Formula  Symmetry  Theory  Result  observed
TiAlN2  P4/mmm, No. 123  DFT (PBEsol)  mean linear thermal expansivity at room temperature 7.420 ppm/K; mean Gruneisen parameter ⟨γ⟩ (300 K) 1.839; Cp at room temperature 71.92 J/(mol K); entropy at 298.15 K 52.92 J/(mol K)  -
SrCaRu4P4  Cmmm, No. 65  DFT (PBEsol)  mean linear thermal expansivity at room temperature 18.04 ppm/K; mean Gruneisen parameter ⟨γ⟩ (300 K) 1.626; Cp at room temperature 228.8 J/(mol K); entropy at 298.15 K 264.0 J/(mol K)  -
chalcopyrite CdSiAs2  I-42d  PET-OMAD-S (machine-learned potential)  mean linear thermal expansivity at room temperature 5.954 ppm/K; mean Gruneisen parameter ⟨γ⟩ (300 K) 0.729; Cp at room temperature 91.48 J/(mol K); entropy at 298.15 K 135.80 J/(mol K)  standard entropy = 150.8 J/(mol K)
chalcopyrite AgAlSe2  I-42d  DFT (r2SCAN)  mean linear thermal expansivity at room temperature 5.700 ppm/K; mean Gruneisen parameter ⟨γ⟩ (300 K) 0.651; Cp at room temperature 92.68 J/(mol K); entropy at 298.15 K 151.12 J/(mol K)  -
Mg4Ag3PtSb4  P-43m  DFT (PBEsol)  mean linear thermal expansivity at room temperature 14.56 ppm/K; mean Gruneisen parameter ⟨γ⟩ (300 K) 1.785; Cp at room temperature 294.7 J/(mol K); entropy at 298.15 K 453.0 J/(mol K)  -
zinc-blende GaN  F-43m  DFT (r2SCAN)  mean linear thermal expansivity at room temperature 3.602 ppm/K; mean Gruneisen parameter ⟨γ⟩ (300 K) 0.833; Cp at room temperature 35.10 J/(mol K); entropy at 298.15 K 31.88 J/(mol K)  GaN (P63mc): heat capacity = 36 J/(mol K), standard entropy = 36.5 J/(mol K) (powder, 298 K, heat-capacity calorimetry); GaN (hexagonal, P63mc): linear thermal expansion coefficient = 5.59 10⁻⁶/K (used for in-plane mismatch)
Ti2NbIr9  P-3m1  PET-OMAD-S (machine-learned potential)  mean linear thermal expansivity at room temperature 7.667 ppm/K; mean Gruneisen parameter ⟨γ⟩ (300 K) 2.455; Cp at room temperature 289.0 J/(mol K); entropy at 298.15 K 398.4 J/(mol K)  -
Be6Te5O  P31m, No. 157  DFT (r2SCAN)  mean linear thermal expansivity at room temperature 8.771 ppm/K; mean Gruneisen parameter ⟨γ⟩ (300 K) 1.075; Cp at room temperature 243.8 J/(mol K); entropy at 298.15 K 284.9 J/(mol K)  -
rocksalt CaTe  Fm-3m, No. 225  DFT (r2SCAN)  mean linear thermal expansivity at room temperature 15.01 ppm/K; mean Gruneisen parameter ⟨γ⟩ (300 K) 1.470; Cp at room temperature 49.20 J/(mol K); entropy at 298.15 K 80.52 J/(mol K)  standard entropy = 77 J/(mol K) (cubic)
Nb6PdAu  Pm-3  DFT (PBEsol)  mean linear thermal expansivity at room temperature 7.061 ppm/K; mean Gruneisen parameter ⟨γ⟩ (300 K) 1.784; Cp at room temperature 199.84 J/(mol K); entropy at 298.15 K 292.88 J/(mol K)  -
D1a WNi4  -  DFT (PBEsol)  mean linear thermal expansivity at room temperature 8.424 ppm/K; mean Gruneisen parameter ⟨γ⟩ (300 K) 1.918; Cp at room temperature 119.90 J/(mol K); entropy at 298.15 K 143.40 J/(mol K)  heat capacity = 29 cal/(mol K) (298 K)
Hf3ZrH8  I4/mmm, No. 139  DFT (PBEsol)  mean linear thermal expansivity at room temperature 5.508 ppm/K; mean Gruneisen parameter ⟨γ⟩ (300 K) 1.318; Cp at room temperature 117.95 J/(mol K); entropy at 298.15 K 155.3 J/(mol K)  -
FeSi  Pm-3m  PET-OMAD-S (machine-learned potential)  mean linear thermal expansivity at room temperature 10.03 ppm/K; mean Gruneisen parameter ⟨γ⟩ (300 K) 2.100; Cp at room temperature 43.04 J/(mol K); entropy at 298.15 K 39.54 J/(mol K)  FeSi (P213): linear thermal expansion coefficient = 15.7 10⁻⁶/K (polycrystal, 273 K, dilatometry), heat capacity = 47.8 J/(mol K) (298.16 K), standard entropy = 11 cal/(mol K) (298 K)
wurtzite BP  -  DFT (PBEsol)  mean linear thermal expansivity at room temperature 2.628 ppm/K; mean Gruneisen parameter ⟨γ⟩ (300 K) 0.634; Cp at room temperature 29.42 J/(mol K); entropy at 298.15 K 20.22 J/(mol K)  BP (F-43m): linear thermal expansion coefficient = 2.9 10⁻⁶/K (293 K), heat capacity = 29.6 J/(mol K) (300 K); BP (cubic, F-43m): standard entropy = 6.4 cal/(mol K) (298 K)
Nb3Rh  Pm-3n, No. 223  DFT (PBEsol)  mean linear thermal expansivity at room temperature 5.674 ppm/K; mean Gruneisen parameter ⟨γ⟩ (300 K) 1.550; Cp at room temperature 97.60 J/(mol K); entropy at 298.15 K 133.24 J/(mol K)  -
B2 ScIr  Pm-3m  DFT (r2SCAN)  mean linear thermal expansivity at room temperature 7.241 ppm/K; mean Gruneisen parameter ⟨γ⟩ (300 K) 1.701; Cp at room temperature 46.88 J/(mol K); entropy at 298.15 K 63.46 J/(mol K)  -
AlHF2  C2/c, No. 15  DFT (PBEsol)  mean linear thermal expansivity at room temperature 23.32 ppm/K; mean Gruneisen parameter ⟨γ⟩ (300 K) 0.815; Cp at room temperature 64.76 J/(mol K); entropy at 298.15 K 59.28 J/(mol K)  -
NiPd3In4  Im-3m  DFT (r2SCAN)  mean linear thermal expansivity at room temperature 19.74 ppm/K; mean Gruneisen parameter ⟨γ⟩ (300 K) 3.319; Cp at room temperature 208.16 J/(mol K); entropy at 298.15 K 350.96 J/(mol K)  -
ilmenite-type MgGeO3  R-3  PET-OMAD-S (machine-learned potential)  mean linear thermal expansivity at room temperature 7.323 ppm/K; linear thermal expansion coefficient perpendicular to the c axis at room temperature 7.522 ppm/K; c-axis coefficient of thermal expansion (CTE) at room temperature 6.927 ppm/K; mean Gruneisen parameter ⟨γ⟩ (300 K) 1.231; Cp at room temperature 90.75 J/(mol K); entropy at 298.15 K 72.25 J/(mol K)  linear thermal expansion coefficient = 7.77 10⁻⁶/K (333 K, X-ray powder diffraction), linear thermal expansion coefficient = 6.84 10⁻⁶/K (in the basal plane, 315 K, X-ray powder diffraction); MgGeO3 (phase not stated): standard entropy = 70.5 J/(mol K) (298 K)
Pt  I4/mmm, No. 139  DFT (PBEsol)  mean linear thermal expansivity at room temperature 7.569 ppm/K; linear thermal expansion coefficient perpendicular to the c axis at room temperature 5.417 ppm/K; c-axis coefficient of thermal expansion (CTE) at room temperature 11.87 ppm/K; mean Gruneisen parameter ⟨γ⟩ (300 K) 2.330; Cp at room temperature 25.27 J/(mol K); entropy at 298.15 K 40.05 J/(mol K)  Pt (Ag type (fcc), Fm-3m): standard entropy = 9.95 cal/(mol K) (298 K); Pt (Fm-3m): linear thermal expansion coefficient = 8.8 10⁻⁶/K (polycrystal, 296 K, annealed), heat capacity = 26.1 J/(mol K) (at STP); Pt (fcc, Fm-3m): linear thermal expansion coefficient = 8.82 10⁻⁶/K (293 K), linear thermal expansion coefficient = 9 10⁻⁶/K (293 K), Grüneisen parameter = 2.54
ScNi  Pm-3m, No. 221  PET-OMAD-S (machine-learned potential)  mean linear thermal expansivity at room temperature 13.11 ppm/K; mean Gruneisen parameter ⟨γ⟩ (300 K) 1.689; Cp at room temperature 48.14 J/(mol K); entropy at 298.15 K 68.56 J/(mol K)  -
B2 RuSi  -  DFT (r2SCAN)  mean linear thermal expansivity at room temperature 7.930 ppm/K; mean Gruneisen parameter ⟨γ⟩ (300 K) 2.251; Cp at room temperature 44.76 J/(mol K); entropy at 298.15 K 46.52 J/(mol K)  -
rock-salt BaTe  Fm-3m  DFT (PBEsol)  mean linear thermal expansivity at room temperature 14.64 ppm/K; mean Gruneisen parameter ⟨γ⟩ (300 K) 1.453; Cp at room temperature 50.16 J/(mol K); entropy at 298.15 K 99.98 J/(mol K)  standard entropy = 99.6 J/(mol K) (298 K)
GaBP2  Cm  PET-OMAD-S (machine-learned potential)  mean linear thermal expansivity at room temperature 3.769 ppm/K; mean Gruneisen parameter ⟨γ⟩ (300 K) 0.619; Cp at room temperature 76.60 J/(mol K); entropy at 298.15 K 75.32 J/(mol K)  -
SiTeS  I212121  PET-OMAD-S (machine-learned potential)  mean linear thermal expansivity at room temperature -8.772 ppm/K; mean Gruneisen parameter ⟨γ⟩ (300 K) -0.355; Cp at room temperature 66.00 J/(mol K); entropy at 298.15 K 97.68 J/(mol K)  -
Ru4Al3Ge  Im-3m, No. 229  DFT (PBEsol)  mean linear thermal expansivity at room temperature 8.410 ppm/K; mean Gruneisen parameter ⟨γ⟩ (300 K) 2.022; Cp at room temperature 185.36 J/(mol K); entropy at 298.15 K 209.92 J/(mol K)  -
NbIr3  R-3m  DFT (r2SCAN)  mean linear thermal expansivity at room temperature 6.247 ppm/K; mean Gruneisen parameter ⟨γ⟩ (300 K) 2.387; Cp at room temperature 97.24 J/(mol K); entropy at 298.15 K 134.24 J/(mol K)  -
NiIn2  Fm-3m  PET-OMAD-S (machine-learned potential)  mean linear thermal expansivity at room temperature 17.25 ppm/K; mean Gruneisen parameter ⟨γ⟩ (300 K) 2.150; Cp at room temperature 74.52 J/(mol K); entropy at 298.15 K 115.68 J/(mol K)  -
ZrAl2B6  R-3m, No. 166  DFT (PBEsol)  mean linear thermal expansivity at room temperature 9.339 ppm/K; mean Gruneisen parameter ⟨γ⟩ (300 K) 1.836; Cp at room temperature 151.20 J/(mol K); entropy at 298.15 K 124.38 J/(mol K)  -
cubic BaNbO3  -  DFT (PBEsol)  mean linear thermal expansivity at room temperature 6.720 ppm/K; mean Gruneisen parameter ⟨γ⟩ (300 K) 1.500; Cp at room temperature 103.05 J/(mol K); entropy at 298.15 K 110.30 J/(mol K)  -
Ga4P3N  Cm  DFT (PBEsol)  mean linear thermal expansivity at room temperature 5.402 ppm/K; mean Gruneisen parameter ⟨γ⟩ (300 K) 0.769; Cp at room temperature 171.04 J/(mol K); entropy at 298.15 K 201.28 J/(mol K)  -
BaSrAlNbO6  F-43m  PET-OMAD-S (machine-learned potential)  mean linear thermal expansivity at room temperature 9.084 ppm/K; mean Gruneisen parameter ⟨γ⟩ (300 K) 1.708; Cp at room temperature 200.5 J/(mol K); entropy at 298.15 K 206.6 J/(mol K)  -